First-principles data

Sn2GeI6 in P-31m by HSE06 -> computed least direct gap 2.38 eV, computed band gap with spin-orbit coupling 2.20 eV, computed least direct gap with spin-orbit coupling 2.20 eV
Ba2NpO2(PO4)2 in C2/m by r²SCAN -> nearest neighbours (P–O) 1.51 Å, nearest neighbours (Np–O) 1.77 Å, nearest neighbours (Ba–O) 2.65 Å
Sr2ZnSn2OS6 in P-42_1m, with r2SCAN cell and atomic positions by HISS -> computed band gap 3.67 eV [experimental value: band gap = 3.52 eV]
Co3Pt2PdNi2 in Pmmm by EAM (force field) -> shear modulus (Hill average) 58.01 GPa, Young's modulus (Hill average) 158.9 GPa, Poisson's ratio (Hill average) 0.369, longitudinal speed of sound in a polycrystal 4.579 km/s, transverse speed of sound in a polycrystal 2.085 km/s, elastic Debye temperature 303.1 K
Ti2Ga3Al in Cmmm by r²SCAN -> resistivity times mean free path along worst axis 24.7 ×10⁻¹⁶ Ω m²
LiMgCl3 in C2/m by r²SCAN -> field gradient Vzz (Li) 0.025 ×10²¹ V/m², field gradient's asymmetry (Li) 0.38, quadrupole coupling size (Li) 0.024 MHz, highest NQR line (Li) 0.012 MHz, field gradient Vzz (Mg) 0.26 ×10²¹ V/m², field gradient's asymmetry (Mg) 0.31
ZnBe2Te3 in Cc, mobile electrons by r2SCAN + SOC -> Seebeck coefficient at 900 K (doping 1e+18 per cm³) -678 μV/K, Seebeck coefficient at 900 K (doping 1e+19 per cm³) -480 μV/K, Seebeck coefficient at 900 K (doping 1e+20 per cm³) -287 μV/K, Seebeck coefficient at 900 K (doping 1e+21 per cm³) -126 μV/K
Ag2F5 in P-1, neutral Ag vacancy, site 2i at 0.46 0.78 0.25, Ag-rich by r²SCAN -> unrelaxed formation energy 5.00 eV, change of net moment 1 μB
MgNi5Al4 in P4/mmm by r²SCAN -> interband ε2 (3 eV) 11, interband ε2 (5 eV) 7.8
ZrCuGaAl in Pmmm by r²SCAN -> reflectance (450 nm) 50 %, reflectance (550 nm) 44 %, reflectance (633 nm) 45 %, reflectance (650 nm) 45 %
Ra2PoF2 in I4/mmm by r2SCAN+rVV10 -> hole mass (in the ab plane) 0.51 m_e
Na3LiPb3O8 in R-3m by r2SCAN shifted to the HSE06 gap -> computed onset above band gap 0.49 eV, onset of direct absorption at 10 per μm 3.52 eV, direct absorption at 589 nm 0.00 per μm, efficiency of an ideal solar cell 0.5 μm thick by direct absorption 8.5 %
RbIn3Cr2O8(OH)6 in R-3m by r²SCAN -> hole mass (in the ab plane) 0.83 m_e, hole mass (along c) 26 m_e
amorphous La0.8Nb0.2O1.7–GaN interface by r2SCAN with hybrid band edges (remark: a learned potential made the glass; this method failed a lab check: barrier for electrons) -> electron barrier 1.71 eV
PbZrO4 in I4_1/a by AFQMC on cohesion (with the RPA's size correction) -> cohesive energy by AFQMC 5.805 eV per atom, share of the cohesive energy that comes from correlation 43 %
ScZrAl2 in Cmmm by r²SCAN -> states at the Fermi level 0.62 per eV per atom
γ-InSe in R3m, electrons by r2SCAN + SOC -> Seebeck coefficient at 900 K (doping 1e+18 per cm³) -371 μV/K, Seebeck coefficient at 900 K (doping 1e+19 per cm³) -194 μV/K, Seebeck coefficient at 900 K (doping 1e+20 per cm³) -92 μV/K
2H beta-gallium(II) selenide by rev-vdW-DF2 -> lowest optical phonon at the zone centre (negative if imaginary) 18.14 cm⁻¹, mean lattice thermal conductivity at 300 K 14.37 W/(m K), lattice thermal conductivity across the c axis at 300 K 20.64 W/(m K), lattice thermal conductivity along the c axis at 300 K 1.833 W/(m K), mean lattice thermal conductivity at 300 K with a single isotope of each element 15.01 W/(m K) [experimental value: GaSe (P-6m2): thermal conductivity = 2 W/(m K) (single crystal, along c, 300 K, read from curves of Guseinov & Rasulov 1966); GaSe (phase not stated): thermal conductivity = 9 W/(m K) (in the basal plane)]
HfSnSe2Te2 in P3m1, at 1.5 GPa by rev-vdW-DF2 -> density of states within about 0.2 eV of the Fermi level 0.287 states/eV per atom
wurtzite gallium(III) nitride, (Be_Ga + Zn_Ga) complex by HSE06 (remark: the host may rearrange around Be_Ga–Zn_Ga(+1)) -> binding energy (positive if they attract) (Be_Ga(0) + Zn_Ga(0) + h⁺ → Be_Ga–Zn_Ga(+1)) 0.86 eV
BaCoO2Cl in Cmcm by r2SCAN+U -> field gradient Vzz (Cl) 0.27 ×10²¹ V/m², field gradient's asymmetry (Cl) 0.83, quadrupole coupling size (Cl) 0.536 MHz, highest NQR line (Cl) 0.297 MHz
SnGe3O8 in C2/m, -1% uniaxial strain along [100] by GW (G₀W₀@PBE) -> computed band gap 3.22 eV
RbLuPo2 in R-3m by r2SCAN+rVV10 shifted to the HSE06 gap -> computed onset above band gap 0.43 eV, onset of direct absorption at 10 per μm 2.63 eV, direct absorption at 589 nm 0.64 per μm, efficiency of an ideal solar cell 0.5 μm thick by direct absorption 14.6 %
As2Se3 (arsenic selenide) in P-31c by r2SCAN+rVV10 -> energy of formation -0.02 eV per atom [experimental value: As2Se3 (P21/c): formation enthalpy = -85.9 kJ/mol (at 298 K, by fluorine combustion calorimetry)]
La4Bi2AsSe in P2/m by r2SCAN+rVV10 -> bulk modulus 63 GPa
Hf4Se2TeS5 in Cm by SCAN+rVV10 -> mean electron mass 0.42 electron masses
CuFeO(PO4) in Pnma by r2SCAN+U shifted to the HSE06 gap -> refractive index at 589 nm (along a) 1.98, refractive index at 589 nm (along b) 1.94, refractive index at 589 nm (along c) 1.95
Mg2NiCu in Fm-3m by SCAN+rVV10 -> density of states within about 0.4 eV of the Fermi level 0.435 states/eV per atom
KLiCu2Cl4 in I222 by LDA -> hole mass (harmonic mean over directions) 0.926 m_e, shear modulus (Hill average) 7.57 GPa, Young's modulus (Hill average) 20.18 GPa, Poisson's ratio (Hill average) 0.333, longitudinal speed of sound in a polycrystal 3.110 km/s
Pb8SSe6Te in Cmmm, point defect Vac_Se× (site 2 of 2), pure-element reservoirs, 32-atom supercell by LDA (remark: doubtful: it includes the strain energy of another functional's geometry) -> defect formation energy 2.48 eV
C7H12Cl2O in P-1 by r2SCAN+rVV10 -> electrons per atom (filled shells, C 2p) 2.9, band centre from the valence band top (filled shells, C 2p) -4.59 eV, electrons per atom (filled shells, H 1s) 0.7, band centre from the valence band top (filled shells, H 1s) -4.81 eV, electrons per atom (filled shells, O 2p) 4.6, band centre from the valence band top (filled shells, O 2p) -3.28 eV
Ti2SnC MAX phase in P63/mmc by r²SCAN -> elastic constant C33 280 GPa, elastic constant C44 102 GPa, elastic constant C66 96.8 GPa